Compound	Space group	System	Functional	Remark	Result	experimental value
monoclinic MnKO2	P2_1/m, No. 11	-	r²SCAN+U	-	magnetic moment per atom 0.00 μB per atom	-
triclinic C16H10O10Zn2	P-1, No. 2	-	r²SCAN+rVV10	-	V/N 9.6 A^3/atom	volume 10.15 Å³/atom (296 K, diffraction)
rhombohedral Ta3LaBa3O12	R3m, No. 160	-	r²SCAN	-	n(Ta 5d) per atom summed over filled states 2.4; Ta 5d-band center vs. VBM (occupied states) -3.26 eV; n(O 2p) per atom summed over filled states 5.0; O 2p-band center vs. VBM (occupied states) -1.88 eV	-
trigonal MgSiTeO6	P-31c, No. 163	-	r²SCAN	-	average vibrational frequency of the magnesium atoms 270 cm^-1; average vibrational frequency of the silicon atoms 503 cm^-1; average vibrational frequency of the tellurium atoms 270 cm^-1; average vibrational frequency of the oxygen atoms 530 cm^-1	-
cubic AlTb3	Pm-3m, No. 221	-	r²SCAN	-	electronic DOS at the Fermi energy 0.96 per eV per atom	-
sanmartinite (WZnO4)	-	-	Boltzmann equation in r²SCAN	-	r2SCAN coherence fraction κC/(κP + κC) at 300 K 8.38 %; r2SCAN Boltzmann-transport lattice thermal conductivity anisotropy (highest/lowest direction) at 300 K 2.47; lowest directional κL at 300 K (r2SCAN, phonon BTE) 2.60 W/m·K; average frequency-normalised phonon broadening at 300 K at the r2SCAN level 2.5 %; Tr(κL)/3 at 300 K from DFT (r2SCAN) and the Boltzmann transport equation 4.38 W/m·K	thermal conductivity 4.54 W/(m K) (along c, 300 K, steady-state longitudinal heat flow)
orthorhombic Al5Ni2La	Immm, No. 71	-	r²SCAN	-	zz component of the La electric-field-gradient tensor in its principal axis system 13.4 ×10²¹ V/m²; La-site field-gradient asymmetry parameter 0.02; magnitude of e²qQ/h at the La site 66.6 MHz; highest ν_NQR(La) 14.3 MHz; zz component of the Ni electric-field-gradient tensor in its principal axis system 1.73 ×10²¹ V/m²; Ni-site field-gradient asymmetry parameter 0.66	-
Co4Ga3Sn	R-3m	neutral Co vacancy (next to 6 Co, 7 Ga and 1 Sn), 32-atom cell	GGA-PBEsol	doubtful	total magnetization of the cell 4.742 μB	-
tetragonal NbSiAs(101) surface	P4/nmm, No. 129	terminated by As over Si	r²SCAN	-	mean in-plane tensile surface stress 1.9 N/m	-
monoclinic InSbSe	Cm, No. 8	electrons	HSE06+SOC	-	peak τ-scaled power factor σS²/τ at 300 K under the constraint abs(S) ≥ 100 μV K⁻¹ 2.1 ×10¹⁰ W/(m K² s); peak τ-scaled power factor σS²/τ at 600 K under the constraint abs(S) ≥ 100 μV K⁻¹ 17 ×10¹⁰ W/(m K² s)	-
chrysoberyl-type Cr2BeO4	-	absolute temperature 300 K	r²SCAN+U	-	frequency ω at which the normalized cumulative κL of 100 nm grains reaches 50% 157 cm^-1; frequency ω at which the normalized cumulative κL of 100 nm grains reaches 90% 288 cm^-1	-
CuRhVS4	Imma	-	r²SCAN	-	zz component of the Cu electric-field-gradient tensor in its principal axis system -0.61 ×10²¹ V/m²; Cu-site field-gradient asymmetry parameter 0.80; magnitude of e²qQ/h at the Cu site 3.26 MHz; highest ν_NQR(Cu) 1.80 MHz; zz component of the Rh electric-field-gradient tensor in its principal axis system -2.98 ×10²¹ V/m²; Rh-site field-gradient asymmetry parameter 0.27	-
orthorhombic Ga2Sr3Ge3	Cmcm, No. 63	-	r²SCAN	-	reflectance at 450 nm 51 %; reflectance at 550 nm 47 %; reflectance at 633 nm 45 %; reflectance at 650 nm 44 %	-
C19H30I2N5Rh	P1	-	r²SCAN+rVV10	-	average QTAIM atomic volume of N 12.1 Å^3; average QTAIM atomic volume of H 6.7 Å^3; average QTAIM atomic volume of Rh 14.4 Å^3; average QTAIM atomic volume of C 9.2 Å^3; average QTAIM atomic volume of I 50.7 Å^3	-
monoclinic AuPt2Ge4	C2/m, No. 12	-	r²SCAN	-	N(EF) with SOC 0.28 per eV per atom	-
rhombohedral Ca2AsI	R-3m, No. 166	-	r²SCAN+rVV10	-	average QTAIM atomic volume of Ca 14.9 Å^3; average QTAIM atomic volume of As 42.9 Å^3; average QTAIM atomic volume of I 48.9 Å^3	-
monoclinic Cu2O	P2_1/m, No. 11	-	r²SCAN	-	electronic DOS at the Fermi energy 0.014 per eV per atom	-
tetragonal Ga2ZnV	I-4m2, No. 119	ε = +2.4% along [001], all other strain components zero	r²SCAN	-	mean density of states in a window of roughly ±0.2 eV centred on EF 0.425 states/eV per atom; mean Fermi velocity ⟨vF⟩ 4.252 10⁵ m/s; strain energy per atom 5.806 meV/atom; applied uniaxial stress (σ > 0 for tension) 5.184 GPa	-
BeS(110) (F-43m)/AlF3(10-14) (R-3c) junction	-	-	r²SCAN+rVV10 with HSE06 band edges	-	VBM of BeS relative to AlF3 5.05 eV; CBM of BeS relative to AlF3 -1.62 eV	-
trigonal W3VS7Te	P3m1, No. 156	-	r²SCAN+D3(BJ)	-	mean density of states in a window of roughly ±0.4 eV centred on EF 0.124 states/eV per atom; degree of spin polarisation around EF -39.10 %; G_VRH 40.23 GPa; VRH Young's modulus 97.77 GPa; C11 225.0 GPa; C12 50.38 GPa	-
tetragonal InAg2Ca2	P4/mbm, No. 127	-	r²SCAN	-	G-modulus 16.6 GPa; Young modulus 44.4 GPa; Poisson's ratio 0.34; crystallographic density Dx 5.43 g/cm3; bulk modulus −V(∂P/∂V) 45.0 GPa; A^U 1.5	-
monoclinic Ga2Te5	C2/m, No. 12	-	GGA-PBEsol	-	formation energy per atom -0.05 eV per atom	-
tetragonal MoHfMgO6	P4_2nm, No. 102	-	r²SCAN	-	ratio of bulk modulus to shear modulus 1.99; longitudinal sound velocity vL 6.81 km/s; transverse speed of sound 3.74 km/s; mean sound speed 4.16 km/s; Debye temperature TD 550 K; minimum lattice thermal conductivity 1.6 W/m·K	-
cubic AuSrBaSb	F-43m, No. 216	-	r²SCAN	-	softest optical mode frequency at q = 0 (negative if unstable) 42.24 cm^-1	-
an amorphous solid of 25.8% H, 43.4% N, 30.8% Si by atoms, at 2.3 g/cm³	-	-	r²SCAN+rVV10	a learned potential made the glass; this method failed its lab check; its conductivities tend to be low	Allen-Feldman thermal conductivity at 100 K 0.374 W/m·K; Allen-Feldman thermal conductivity at 150 K 0.579 W/m·K; Allen-Feldman thermal conductivity at 200 K 0.736 W/m·K; Allen-Feldman thermal conductivity at 250 K 0.854 W/m·K; Allen-Feldman thermal conductivity at 400 K 1.07 W/m·K; Allen-Feldman thermal conductivity at 500 K 1.14 W/m·K	-
monoclinic TiBaGeO5	C2/c, No. 15	-	r²SCAN	-	V/N 13.6 A^3/atom	-
tetragonal FeCr3V4	P4/mmm, No. 123	-	r²SCAN	-	reflectance at 450 nm 59 %; reflectance at 550 nm 53 %; reflectance at 633 nm 53 %; reflectance at 650 nm 53 %	-
monoclinic GaIn2BiS6	P2_1/m, No. 11	substitutional tin impurity at the bismuth site (Sn_Bi), growth conditions giving the lowest defect formation energy	r²SCAN+rVV10 with HSE06 band edges	-	formation energy at the VBM for charge state +1 -0.34 eV; formation energy at the VBM for charge state 0 0.69 eV; formation energy at the VBM for charge state -1 1.80 eV	-
rhombohedral Co3NiTe8	R-3m, No. 166	-	r²SCAN+rVV10	-	calculated Eg (with SOC) 0.00 eV	-
HfTe5(010) (Cmcm) deposited on In(101) (I4/mmm)	-	-	r²SCAN+rVV10	-	work of interfacial separation 0.317 J/m²; shortest interfacial contact distance 3.22 Å; Φ(HfTe5) − Φ(In) 0.396 eV	-
Pd/F-terminated diamond(111)	-	-	r²SCAN with HSE06 band edges	this method failed its lab check	n-SBH 1.44 eV; p-SBH 3.86 eV	-
PtTiMoS6	P3m1	-	r²SCAN+rVV10	-	V/N 18.8 A^3/atom	-